Calculated properties

formula & symmetry & system & functional & remark & result & observed \\
\hline
Ca2CoCu3Ge4 & P-4m2 & - & r2SCAN+SOC & - & orbital magnetic moment of cobalt with spins along c 0.076 μB; orbital moment per Co atom (M ∥ a) 0.075 μB & - \\
tetragonal AgPtF$_{4}$ & I4/mcm & - & DFT (r2SCAN) & - & effective mass of electrons in the (001) plane 3.2 mₑ & - \\
YRh3Sn2 & P6mm & - & DFT (r2SCAN) & - & d$_{NN}$(Rh–Sn) 2.66 angstrom; d$_{NN}$(Y–Rh) 2.96 angstrom & - \\
SrNiGa3 & Cmcm & - & DFT (r2SCAN) & - & Drude plasma frequency 3.98 eV; root-mean-square Fermi velocity 6.10 ×10⁵ m/s; electrical resistivity times electron MFP 20.1 ×10⁻¹⁶ Ω m²; ħω_p,min 3.75 eV; maximum plasma frequency 4.23 eV; electrical resistivity times electron mean free path (ρ·λ) for transport along the best axis 18.5 ×10⁻¹⁶ Ω m² & - \\
V2Mo3H & I-4m2 & (118) surface & DFT-PBEsol & - & vacuum work function 3.97 eV & - \\
Ag2HgSiO4 & Fmm2 & - & DFT (r2SCAN) & - & E above hull 81 meV atom⁻¹; atomization energy per atom 4.00 eV/atom; density 7.34 g/cm^3; ΔH$_{f}$ (incl. SOC) -1.218 eV/atom & - \\
hexagonal Mg$_{2}$Y & P6/mmm & - & DFT (r2SCAN) & - & formation enthalpy -0.08 eV/atom & Mg2Y (P63/mmc): formation enthalpy -36.01 kJ/mol (calorimetry) \\
trigonal RbYVBr$_{6}$ & P-31c & - & r2SCAN+SOC & - & magneto-crystalline anisotropy energy density K$_{MCA}$ 0.0023 MJ/m³; magnetocrystalline energy 0.0046 meV per magnetic atom; μ₀M_spin 0.11 T & - \\
tetragonal Fe$_{4}$TiSi$_{3}$ & P4/mmm & -1% (001) biaxial strain & DFT (LDA) & - & theoretical bandgap 0.00 eV & - \\
tetragonal Sc$_{5}$InGa$_{2}$ & I4/mcm & - & DFT (r2SCAN) & - & magnitude of e²qQ/h at the Ga site 18.6 MHz; position of the highest-frequency peak in the gallium NQR spectrum 9.66 MHz & - \\
tetragonal MgAu$_{4}$ & I4/m & - & DFT (r2SCAN) & - & shear elastic modulus 31.5 GPa; tensile modulus 87.6 GPa; ν 0.39; density 15.5 g/cm^3; bulk modulus 132 GPa; universal elastic anisotropy (A$_{U}$) 0.52 & - \\
rhombohedral InS & R3m & - & DFT (r2SCAN) & signs depend on the cell's orientation & second-harmonic generation coefficient d33 -96.7 pm/V; second-harmonic generation coefficient d31 -37.3 pm/V; second-harmonic generation coefficient d22 -16.8 pm/V & - \\
tetragonal NbNiGe$_{2}$ & P4/nmm & - & DFT (r2SCAN) & - & net magnetic moment μ 0.00 μ_B/atom & - \\
monoclinic NaTlP$_{2}$O$_{6}$ & C2/c & - & DFT (r2SCAN) & - & splitting of the top two valence bands 0.00 eV & - \\
monoclinic Sr$_{8}$PtSi$_{2}$O$_{14}$ & C2 & - & DFT (r2SCAN) & - & volume per atom 14.6 Å3/atom & - \\
orthorhombic Ta$_{2}$Pt & Fmmm & - & DFT (r2SCAN) & - & partial DOS of Ta 5d states at E$_{F}$ per eV and Ta atom 0.96; partial DOS of Pt 5d states at E$_{F}$ per eV and Pt atom 0.31 & - \\
hexagonal Hf$_{3}$Zr$_{2}$Ga$_{3}$ & P6$_{3}$/mcm & - & DFT (r2SCAN) & - & maximum atomic magnetic moment μ$_{max}$ 0.22 μB; μ_0M_s 0.08 T; abs(P(E$_{F}$)) 3 %; E(lowest non-FM order) − E(FM) 6 meV per magnetic atom & - \\
EuGe2-type BaSi$_{2}$ & - & - & DFT-PBEsol & - & volume per atom 24.4 Å3/atom & volume 25.20 Å³/atom (diffraction) \\
tetragonal Li$_{2}$BaCoO$_{4}$ & I-42m & - & r2SCAN+U & - & d$_{NN}$(Co–O) 1.80 angstrom; d$_{NN}$(Li–O) 2.08 angstrom; d$_{NN}$(Ba–O) 2.61 angstrom & - \\
tetragonal LiCa$_{2}$CuN$_{2}$ & P4$_{2}$/mnm & - & DFT (r2SCAN) & - & E above hull 0.0 meV atom⁻¹; atomization energy per atom 3.96 eV/atom; density 3.25 g/cm^3 & - \\
trigonal BaAl$_{2}$Si$_{2}$O$_{8}$ & P-3 & - & DFT (r2SCAN) & - & bulk modulus B$_{0}$ 89 GPa & - \\
orthorhombic Cs$_{5}$OBrCl$_{2}$ & Immm & - & r2SCAN+rVV10 & - & d$_{NN}$(Cs–O) 2.77 angstrom; d$_{NN}$(Cs–Cl) 3.38 angstrom; d$_{NN}$(Cs–Br) 3.93 angstrom & - \\
tetragonal Tl$_{9}$GdTe$_{6}$ & I4/m & - & r2SCAN+rVV10 & - & B/G ratio 1.91; P-wave velocity V$_{P}$ 2.42 km s⁻¹; shear sound velocity 1.34 km s⁻¹; mean sound speed 1.50 km s⁻¹; θ$_{D}$ 140 K; glass limit of κ$_{lat}$ 0.28 W/mK & - \\
L12 ScPt$_{3}$ & - & - & DFT (r2SCAN) & - & unscreened Drude ħω_p 4.95 eV; first (lowest) plasmon energy 11.65 eV; solar absorptance α$_{s}$ (opaque) 43 %; daylight transmittance of a 10 nm film 11 %; ⟨ε$_{2}$^inter⟩ (800–2500 nm) 21 & - \\
tetragonal Ag$_{2}$Au$_{9}$Sn & P4/mmm & - & DFT (r2SCAN) & - & volume per atom 17.9 Å3/atom & - \\
C4H4TlI3N2 & P-1 & - & r2SCAN+D3(BJ) & - & lattice constant a 7.388 angstrom; b 9.527 angstrom; c-axis length 9.618 angstrom; density 3.804 g/cm^3; average nearest-neighbour interatomic distance 1.571 angstrom; minimum first-shell distance around N 1.330 angstrom & - \\
hexagonal Ba$_{2}$PdCuBi$_{2}$ & P-6m2 & - & r2SCAN+rVV10 & - & shear elastic modulus 24.0 GPa; tensile modulus 61.9 GPa; ν 0.29; density 7.74 g/cm^3; bulk modulus 46.7 GPa; universal elastic anisotropy (A$_{U}$) 0.28 & - \\
tetragonal Ba$_{2}$CuN$_{2}$ & I4/mmm & Sr$_\text{Ba}$ defect, 1 of 10 replaced & DFT-PBEsol & - & substitutional energy -0.15 eV & - \\
GeSiS4 & I-4 & - & DFT-PBEsol & without LO-TO splitting & maximum zone-center phonon frequency (no LO-TO splitting) 522 cm-1 & - \\
hexagonal CaYPt & P-62m & - & DFT (r2SCAN) & - & net magnetic moment μ 0.07 μ_B/atom & - \\
SrGeIrO6 & P-31c & - & DFT (r2SCAN) & - & formation enthalpy -1.72 eV/atom & - \\
triclinic Mg$_{4}$ZnS$_{4}$Se & P1 & - & hybrid DFT (HSE06) & - & density 2.701 g/cm^3; average nearest-neighbour interatomic distance 2.416 angstrom; lattice constant a 5.671 angstrom; b 6.925 angstrom; c-axis length 6.940 angstrom; mean distance d$_{avg}$ of the 4 nearest atoms from the Mg site 2.470 angstrom & - \\